{"compound": "C17H11ClO2", "space_group": "P21, No. 4", "method": "r²SCAN+rVV10", "elastic stiffness constant C44 [GPa]": 5.7, "elastic stiffness constant C55 [GPa]": 3.8, "elastic stiffness constant C66 [GPa]": 4.2, "elastic stiffness constant C15 [GPa]": -1.6, "elastic stiffness constant C25 [GPa]": 0.4, "elastic stiffness constant C35 [GPa]": 4.7}
{"compound": "hexagonal beryllium(0001)/tetragonal Si3Ge(112) [diamond structure (110)]", "method": "r²SCAN+rVV10 with HSE06 band edges", "remark": "this method failed a lab check: a barrier's change between two metals on one substrate", "n-type barrier height [eV]": 0.136, "p-type barrier height [eV]": 0.689}
{"compound": "Y2O2(O2)", "space_group": "C2/m, No. 12", "system": "pH: 7", "method": "a Pourbaix diagram (r²SCAN, with tabulated energies of ions and oxides)", "Gibbs free energy relative to the stable Pourbaix phases at 1.23 V and pH 7 [eV per atom]": 0.18, "atomic fraction lost to dissolution or gas evolution at pH 7 and 1.23 V (excluding O and H) [%]": 100, "V(O-containing solid products)/V(parent) at pH 7, E = 1.23 V": 0.0}
{"compound": "CuCr2O6", "space_group": "P-1, No. 2", "system": "(0 1 0) facet, top layer half a plane of Cu, then O, from the bulk band edges", "method": "HSE06", "E_vac − E_VBM [eV]": 7.2}
{"compound": "CsRb2LaI6", "space_group": "R3", "method": "r²SCAN+rVV10", "minimum La–I interatomic distance [Å]": 3.18, "minimum Rb–I interatomic distance [Å]": 3.57, "minimum Cs–I interatomic distance [Å]": 3.69}
{"compound": "B2 CoGa", "space_group": "Pm-3m, No. 221", "system": "-1% [001] uniaxial strain", "method": "r2SCAN", "wavenumber of the lowest-lying optical phonon at the Brillouin zone centre (negative if imaginary) [cm⁻¹]": 245.0}
{"compound": "Ba2MgAu4Sb3", "space_group": "P-4m2, No. 115", "method": "r²SCAN+rVV10", "enthalpy of formation [eV per atom]": -0.7}
{"compound": "AgScSi2O6", "space_group": "C2/c, No. 15", "system": "evaluated at temperature T = 600 K", "method": "r2SCAN", "phonon frequency below which 50% of the heat is carried for a grain size of 100 nm [cm⁻¹]": 184, "phonon frequency below which 90% of the heat is carried for a grain size of 100 nm [cm⁻¹]": 661}